{"formula": "wakefieldite-(Nd) (NdVO4)", "xc": "HSEsol", "remark": "4f levels left out", "calculated bandgap energy [eV]": 4.6, "lab value": "band gap 3.72 eV (zircon, single crystal, optical absorption)"}
{"formula": "Rb2CuVSe4", "sg": "Fddd", "xc": "HSE06", "calculated bandgap energy [eV]": 2.0}
{"formula": "Rh2MoGa", "sg": "P4/mmm", "xc": "r2SCAN", "calculated bandgap energy [eV]": 0.0}
{"formula": "tetragonal CrRhTaO6", "sg": "P42nm", "xc": "HSE06", "calculated bandgap energy [eV]": 0.8}
{"formula": "orthorhombic ordered CdSe0.125Te0.875", "sg": "Pmm2", "xc": "HSE06", "calculated bandgap energy [eV]": 1.4}
{"formula": "cubic ordered In0.25Al0.75Sb", "sg": "P-43m", "case": "at 1 gigapascals", "xc": "GW (G0W0@HSE06)", "calculated bandgap energy [eV]": 1.6}
{"formula": "VFeCoGa", "sg": "F-43m", "case": "+1.6% biaxial strain in the (001) plane", "xc": "PBEsol", "calculated bandgap energy [eV]": 0.0}
{"formula": "Sr2HfPtO6", "sg": "Fm-3m", "case": "at 2.5 GPa", "xc": "HSE06", "calculated bandgap energy [eV]": 3.8}
{"formula": "rhombohedral TiZrCN", "sg": "R3m", "xc": "PBEsol", "calculated bandgap energy [eV]": 0.0}
{"formula": "tetragonal CdZn2HgSe4", "sg": "I-4", "xc": "HSE06", "calculated bandgap energy [eV]": 1.4}
{"formula": "Sr7PdGa16Te16Se16", "sg": "C2", "xc": "HSEsol", "calculated bandgap energy [eV]": 1.6}
{"formula": "triclinic Zr2TaNb5S12", "sg": "P1", "xc": "HSE06", "calculated bandgap energy [eV]": 1.1}
{"formula": "tetragonal CsRb2I2Br", "sg": "I4/mmm", "xc": "HSE06", "calculated bandgap energy [eV]": 4.9}
{"formula": "tetragonal BaSe2", "sg": "I4/mcm", "xc": "r2SCAN", "calculated bandgap energy [eV]": 1.2}
{"formula": "orthorhombic ScGe2", "sg": "Cmcm", "case": "uniaxial strain ε = +1.2% along [001]", "xc": "LDA (VWN)", "calculated bandgap energy [eV]": 0.0, "lab value": "unstrained ScGe2 (Cmcm): band gap 0 eV (a metal, no gap)"}
{"formula": "tetragonal BaMg2AgSi", "sg": "I4mm", "xc": "r2SCAN", "calculated bandgap energy [eV]": 0.0}